Computed values

According to r2SCAN, SrZn2GaGe (space group I4mm) has a volume of 20.0 Å³ per atom.
According to r2SCAN, Ti3Sn (space group Pm-3m) (-1.6% biaxial strain in the (001) plane) has a volume of 17.8 Å³ per atom.
At the r2SCAN level, La₂TiPd₃Ge₄ (space group P-4m2, #115) shows a volume of 19.8 Å³ per atom.
According to rev-vdW-DF2, AgCuAu₂Sn₂ (space group Immm, #71) (remark: doubtful: it relaxed to a cell whose proportions differ from the given one's by over 8%) has a volume of 20.1 Å³ per atom.
According to r2SCAN, Ni₄AlGe₃ (space group Cm, #8) has a volume of 13.1 Å³ per atom.
According to r2SCAN, LiV₂Se₄ (space group C2/m, #12) has a volume of 20.3 Å³ per atom.
According to PBEsol, HfAu4Hg (space group C2/m) has a volume of 18.3 Å³ per atom.
According to r²SCAN+rVV10, AgAuTe (space group C2/m, #12) has a volume of 24.2 Å³ per atom.
According to optB86b-vdW, Fe₂MnGa (space group Fm-3m, #225) has a volume of 11.2 Å³ per atom.
According to r2SCAN, NiRhP (space group P4/nmm, #129) has a volume of 11.8 Å³ per atom.
According to r2SCAN, SrLa₃Al₈ (space group R3m, #160) has a volume of 22.6 Å³ per atom.
According to HSEsol, antifluorite sodium oxide has a volume of 13.6 Å³ per atom. As measured, it has a volume of 14.25 Å³/atom (diffraction).
At the PET-OMat-S (machine-learned potential) level, Lu6PdIn2 (space group P-62m) shows a volume of 26.2 Å³ per atom.
At the PBEsol level, Ta16AlGa (space group C2/m) shows a volume of 17.4 Å³ per atom.
At the HSE12s+SOC level, SnPbGe₃Si₃ (space group Pm, #6) shows a volume of 24.8 Å³ per atom.
At the r²SCAN+rVV10 level, CuSnP (space group P-3m1, #164) shows a volume of 18.5 Å³ per atom.